{"compound": "zinc-blende GaAs", "space_group": "F-43m", "system": "B substituting for Ga, 1 in 16", "method": "DFT-PBE", "substitutional energy [eV]": 1.52}
{"compound": "trigonal H2P2ZrO6", "space_group": "P-3m1", "system": "isolated sheet, 2-layer", "method": "DFT (LDA)", "cleaving energy [J m⁻²]": 0.23}
{"compound": "L12 Mn3Ir", "space_group": "Pm-3m", "method": "DFT-r2SCAN", "ρ_calc [g/cm³]": 10.66, "cohesive energy of the solid [eV atom⁻¹]": 4.57, "density of states at the Fermi level [per eV per atom]": 0.37, "observed": "density = 11070 kg/m³ (L12 (AuCu3 type))"}
{"compound": "GaSe", "space_group": "P-6m2", "system": "sheet, 1 layer", "method": "PBE+D3(BJ)", "cleaving energy [J m⁻²]": 0.30}
{"compound": "GaBPSb", "space_group": "P3m1", "system": "-3% uniaxial strain along [0001]", "method": "DFT-PBEsol", "K0 [GPa]": 102}
{"compound": "hexagonal SiSn", "space_group": "P6_3mc", "system": "+2.25% biaxial strain parallel to (0001)", "method": "DFT-r2SCAN", "E(ε) − E(0) [meV per atom]": 12.76, "average in-plane normal stress (+ tensile, − compressive) [GPa]": 3.217}
{"compound": "antiperovskite InNi3N", "method": "DFT-r2SCAN", "remark": "doubtful", "bulk resistivity at room temperature [micro-ohm cm]": 24.8}
{"compound": "monoclinic HfS3", "space_group": "P2_1/m", "system": "isolated sheet, 2-layer", "method": "HSE06@PBE", "calculated lowest direct band-gap energy E_dir [eV]": 2.060, "observed": "HfS3 (monoclinic ZrSe3-type, P21/m): smallest direct gap = 2.3 eV (nanostructure, UV-vis-NIR absorption)"}
{"compound": "orthorhombic LuRuCH", "space_group": "Pmmm", "method": "DFT-r2SCAN", "E_f [eV atom⁻¹]": -0.36}
{"compound": "hexagonal AlInO3", "space_group": "P6_3/mmc", "method": "DFT-HSE06", "calculated electronic band gap [eV]": 4.06}
{"compound": "Ca3Pt2Cu2Si4", "space_group": "Immm", "method": "DFT-r2SCAN", "ρ_calc [g/cm³]": 6.08, "cohesive energy of the solid [eV atom⁻¹]": 4.75, "density of states at the Fermi level [per eV per atom]": 0.43}
{"compound": "tetragonal Eu3S2F4", "space_group": "I4/mmm", "method": "DFT-r2SCAN", "total magnetic moment per atom [μB per atom]": 2.11}
{"compound": "monoclinic HfRb3SbS2", "space_group": "Cm", "method": "r²SCAN with spin-orbit coupling", "spin splitting at the top of the valence band with the r2SCAN meta-GGA [meV]": 32, "r2SCAN Rashba coefficient αR at the valence band maximum [eV Å]": 0.98, "r²SCAN VB-edge uniaxial spin fraction [%]": 100, "CB-edge spin splitting Δc from r2SCAN [meV]": 20, "Rashba coupling strength αR at the bottom of the conduction band in r2SCAN [eV Å]": 0.61}
{"compound": "orthorhombic ZnCN2", "space_group": "Cmc2_1", "method": "DFT-r2SCAN", "ρ_calc [g/cm³]": 3.35, "cohesive energy of the solid [eV atom⁻¹]": 4.80}
{"compound": "Pu2C3-type Y2C3", "method": "DFT-r2SCAN", "calculated electronic band gap [eV]": 0.00, "observed": "band gap = 0 eV (a metal, no gap)"}
{"compound": "Ca2Sn", "space_group": "P63/mmc", "method": "DFT-r2SCAN", "volume per atom [Å3/atom]": 30.0}
{"compound": "cubic TaKO3", "space_group": "Pm-3m", "system": "-2.4% biaxial strain parallel to (001)", "method": "WC", "average electron effective mass [m_e]": 0.38, "observed": "unstrained TaKO3 (perovskite, Pm-3m): electron mass = 0.8 m_e (density-of-states, Seebeck coefficient)"}
{"compound": "Sr2FeMoO6", "space_group": "I4/m", "method": "r²SCAN+U", "ρ_calc [g/cm³]": 5.71, "density of states at the Fermi level [per eV per atom]": 0.11, "observed": "density = 5714 kg/m³, or 5.714 g/cm³ (tetragonal double perovskite)"}
{"compound": "cubic LuN", "space_group": "Fm-3m", "method": "DFT-r2SCAN", "volume per atom [Å3/atom]": 13.3, "observed": "volume = 13.53 Å³/atom (diffraction)"}
{"compound": "tetragonal Pd2SrGe2", "space_group": "I4/mmm", "method": "DFT-PBEsol", "density of states N(E) averaged over approximately EF ± 0.2 eV [states/eV per atom]": 0.557, "GH [GPa]": 33.99, "aggregate Young's modulus Y (VRH) [GPa]": 90.11, "c11 [GPa]": 143.9, "c12 [GPa]": 40.33, "c13 [GPa]": 71.32}
{"compound": "trigonal Ag3CsS2", "space_group": "P-3m1", "method": "HSEsol", "calculated electronic band gap [eV]": 2.89}
{"compound": "tetragonal Mn3TiN", "space_group": "P4/nmm", "method": "DFT-r2SCAN", "E_f [eV atom⁻¹]": -0.72}
{"compound": "cubic BN", "space_group": "F-43m", "system": "(111) biaxial strain, ε∥ = +1%, ε⊥ = 0", "method": "DFT-PBE", "average electron effective mass [m_e]": 0.39}
{"compound": "hexagonal BI3", "space_group": "P6_3/m", "method": "r²SCAN+D4", "E_f [eV atom⁻¹]": -0.08, "observed": "formation enthalpy = -11.3 kcal/mol (hydrolysis solution calorimetry)"}